First-principles data

BiRhS [P213] by DFT (PBEsol) => lowest ω_opt(Γ) (< 0 if imaginary) 77.92 cm-1, α_V/3 (300 K) 7.957 10⁻⁶/K, mode-averaged Grüneisen parameter at T = 300 K 1.545, C_p at 300 K 69.84 J/(mol K), third-law entropy at 298.15 K 93.75 J/(mol K)
PtRh2Mg6 [P-3m1] by PBEsol+DMFT => Sommerfeld coefficient γ 5.823 mJ/(mol K²)
MnRb2P2S6 [P21/c] by r2SCAN+rVV10 => constant-volume heat capacity at 50 K 90 J/(mol K), constant-volume heat capacity at 100 K 156 J/(mol K), constant-volume heat capacity at 200 K 214 J/(mol K), constant-volume heat capacity at 298 K 240 J/(mol K), constant-volume heat capacity at 600 K 264 J/(mol K), constant-volume heat capacity at 1000 K 271 J/(mol K)
lutetium pyrogermanate (Lu2Ge2O7) [P41212] by r2SCAN meta-GGA => constant-volume heat capacity at 50 K 36 J/(mol K), constant-volume heat capacity at 100 K 92 J/(mol K), constant-volume heat capacity at 200 K 165 J/(mol K), constant-volume heat capacity at 298 K 205 J/(mol K), constant-volume heat capacity at 600 K 251 J/(mol K), constant-volume heat capacity at 1000 K 265 J/(mol K) [measured: heat capacity 220 J/(mol K) (polycrystal, 298 K, DSC at 350-1000 K)]
YbSi3 [I4/mmm] by r2SCAN meta-GGA => hull distance 111 meV atom⁻¹, energy of cohesion 4.31 eV/atom, density of states at the Fermi level 0.56 per eV per atom, γ_band 5.24 mJ/(mol K²), ρ 6.28 g/cm^3, DFT+SOC formation energy -0.317 eV/atom
SrCa4P8 [C2/m] by r2SCAN meta-GGA => constant-volume heat capacity at 50 K 57 J/(mol K), constant-volume heat capacity at 100 K 157 J/(mol K), constant-volume heat capacity at 200 K 255 J/(mol K), constant-volume heat capacity at 298 K 289 J/(mol K), constant-volume heat capacity at 600 K 315 J/(mol K), constant-volume heat capacity at 1000 K 321 J/(mol K)
AlZnCu2Se4 [I-42m] by r2SCAN meta-GGA => hull distance 13 meV atom⁻¹, energy of cohesion 3.50 eV/atom, density of states at the Fermi level 0.66 per eV per atom, γ_band 12.56 mJ/(mol K²), ρ 5.15 g/cm^3
Ga3Nb12Ge [Pmmm] by r2SCAN meta-GGA => hull distance 50 meV atom⁻¹, energy of cohesion 5.86 eV/atom, density of states at the Fermi level 1.57 per eV per atom, γ_band 59.2 mJ/(mol K²), ρ 8.45 g/cm^3
Y4Co3 [P-3] by r2SCAN meta-GGA => hull distance 92 meV atom⁻¹, energy of cohesion 4.39 eV/atom, density of states at the Fermi level 0.48 per eV per atom, γ_band 7.84 mJ/(mol K²), ρ 5.73 g/cm^3
Pt4CoSc5 [P4/mmm] by r2SCAN meta-GGA => hull distance 18 meV atom⁻¹, energy of cohesion 5.87 eV/atom, density of states at the Fermi level 0.53 per eV per atom, γ_band 12.6 mJ/(mol K²), ρ 10.19 g/cm^3, DFT+SOC formation energy -1.097 eV/atom
InAu4Y5 [P4/mmm] by r2SCAN meta-GGA => hull distance 37 meV atom⁻¹, energy of cohesion 4.52 eV/atom, density of states at the Fermi level 0.58 per eV per atom, γ_band 13.6 mJ/(mol K²), ρ 9.41 g/cm^3, DFT+SOC formation energy -0.877 eV/atom
Sn3Y2Sb [I41/amd] by r2SCAN meta-GGA => hull distance 72 meV atom⁻¹, energy of cohesion 4.14 eV/atom, density of states at the Fermi level 0.35 per eV per atom, γ_band 4.92 mJ/(mol K²), ρ 6.80 g/cm^3, DFT+SOC formation energy -0.716 eV/atom
PdScAs [P-62m] by r2SCAN meta-GGA => hull distance 12 meV atom⁻¹, energy of cohesion 4.87 eV/atom, density of states at the Fermi level 0.13 per eV per atom, γ_band 0.96 mJ/(mol K²), ρ 7.30 g/cm^3
PtBaP [P-6m2] by r2SCAN meta-GGA => hull distance 73 meV atom⁻¹, energy of cohesion 4.89 eV/atom, density of states at the Fermi level 0.45 per eV per atom, γ_band 3.15 mJ/(mol K²), ρ 8.30 g/cm^3, DFT+SOC formation energy -1.166 eV/atom [measured: PtBaP (P213): Sommerfeld coefficient 2.7 mJ/(mol K²) (from 2.0 to 3.2 K, from the heat capacity, on a polycrystal)]
Cr3Ta5 [P4/mmm], on the lattice of Ta5Mo3 by PBEsol+DMFT => Sommerfeld coefficient γ 28.320 mJ/(mol K²)
WCr, (001) film, about 12 Å thick, with Ta for the outermost W by PBEsol+DMFT => Sommerfeld coefficient γ 7.444 mJ/(mol K²)
CoFeCrO4 [Imma] by r2SCAN+U => constant-volume heat capacity at 50 K 10.5 J/(mol K), constant-volume heat capacity at 100 K 42.0 J/(mol K), constant-volume heat capacity at 200 K 100.1 J/(mol K), constant-volume heat capacity at 298 K 130.9 J/(mol K), constant-volume heat capacity at 600 K 161.7 J/(mol K), constant-volume heat capacity at 1000 K 169.4 J/(mol K)
SnAlAu [C2/m] by r2SCAN meta-GGA => hull distance 112 meV atom⁻¹, energy of cohesion 3.60 eV/atom, density of states at the Fermi level 0.29 per eV per atom, γ_band 2.04 mJ/(mol K²), ρ 9.19 g/cm^3, DFT+SOC formation energy -0.200 eV/atom
Ag3Ca2 [Cmce] by r2SCAN meta-GGA => hull distance 30 meV atom⁻¹, energy of cohesion 2.82 eV/atom, density of states at the Fermi level 0.45 per eV per atom, γ_band 5.30 mJ/(mol K²), ρ 5.47 g/cm^3
ZnAu2Cu [P4/mmm] by r2SCAN meta-GGA => hull distance 0.0 meV atom⁻¹, energy of cohesion 3.21 eV/atom, density of states at the Fermi level 0.29 per eV per atom, γ_band 2.72 mJ/(mol K²), ρ 14.42 g/cm^3, DFT+SOC formation energy -0.162 eV/atom
Ca(OH)2 [C2/c] by r2SCAN meta-GGA => phonon entropy S_ph(50 K) 3.5 J/(mol K), phonon entropy S_ph(100 K) 17.0 J/(mol K), phonon entropy S_ph(200 K) 50.5 J/(mol K), phonon entropy S_ph(298 K) 79.5 J/(mol K), phonon entropy S_ph(600 K) 143.5 J/(mol K), phonon entropy S_ph(1000 K) 196.0 J/(mol K) [measured: Ca(OH)2 (portlandite, P-3m1): standard entropy 83.4 J/(mol K) (298 K)]
IrRu2Hf3 [P4/mmm] by PBEsol+DMFT => Sommerfeld coefficient γ 7.020 mJ/(mol K²)
IrZrSb [F-43m] by r2SCAN meta-GGA => lowest ω_opt(Γ) (< 0 if imaginary) 170.1 cm-1, α_V/3 (300 K) 6.418 10⁻⁶/K, mode-averaged Grüneisen parameter at T = 300 K 1.696, C_p at 300 K 71.67 J/(mol K), third-law entropy at 298.15 K 100.77 J/(mol K)
Ga4Ni5Ca2 [Fmmm] by r2SCAN meta-GGA => hull distance 46 meV atom⁻¹, energy of cohesion 3.96 eV/atom, density of states at the Fermi level 0.43 per eV per atom, γ_band 11.1 mJ/(mol K²), ρ 6.16 g/cm^3
Cr5ZnS8 [I-4m2] by r2SCAN meta-GGA => constant-volume heat capacity at 50 K 46 J/(mol K), constant-volume heat capacity at 100 K 147 J/(mol K), constant-volume heat capacity at 200 K 266 J/(mol K), constant-volume heat capacity at 298 K 308 J/(mol K), constant-volume heat capacity at 600 K 337 J/(mol K), constant-volume heat capacity at 1000 K 346 J/(mol K)
Ag2Ga6Al [P-6m2] by r2SCAN meta-GGA => hull distance 130 meV atom⁻¹, energy of cohesion 2.82 eV/atom, density of states at the Fermi level 0.36 per eV per atom, γ_band 7.56 mJ/(mol K²), ρ 7.01 g/cm^3
Y4GaGeN [Cmcm] by r2SCAN meta-GGA => hull distance 69 meV atom⁻¹, energy of cohesion 5.07 eV/atom, density of states at the Fermi level 0.12 per eV per atom, γ_band 1.96 mJ/(mol K²), ρ 5.25 g/cm^3
Al9Co3Nd2 [Cmcm] by r2SCAN meta-GGA => hull distance 24 meV atom⁻¹, density of states at the Fermi level 0.45 per eV per atom, γ_band 14.8 mJ/(mol K²), ρ 5.21 g/cm^3
silicon strontium oxynitride glass (Sr/(Si+Sr) = 0.19, N/(N+O) = 0.56) by r2SCAN+rVV10 (remark: a learned potential made the glass) => phonon contribution to the entropy at 300 K 1.67 k_B per atom, zero-point vibrational energy 99.9 meV atom⁻¹
Rh2TaY [P4/mmm] by r2SCAN meta-GGA => hull distance 88 meV atom⁻¹, energy of cohesion 6.37 eV/atom, density of states at the Fermi level 0.78 per eV per atom, γ_band 7.40 mJ/(mol K²), ρ 10.86 g/cm^3, DFT+SOC formation energy -0.636 eV/atom
VPt2Se3 [P21/m] by r2SCAN+rVV10 => hull distance 258 meV atom⁻¹, energy of cohesion 4.59 eV/atom, density of states at the Fermi level 0.48 per eV per atom, γ_band 6.78 mJ/(mol K²), ρ 9.00 g/cm^3, DFT+SOC formation energy -0.364 eV/atom
tetragonal germanium phosphide (GeP) [I4mm] by r2SCAN meta-GGA => lowest ω_opt(Γ) (< 0 if imaginary) 213.2 cm-1, α_V/3 (300 K) 12.02 10⁻⁶/K, basal-plane linear expansion coefficient α_⊥ at 300 K 15.19 10⁻⁶/K, linear thermal expansion coefficient parallel to the c axis at 300 K 5.672 10⁻⁶/K, mode-averaged Grüneisen parameter at T = 300 K 1.412, C_p at 300 K 46.58 J/(mol K) [measured: GeP (C2/m): heat capacity 44.36 J/(mol K) (298.15 K, low-temperature calorimetry)]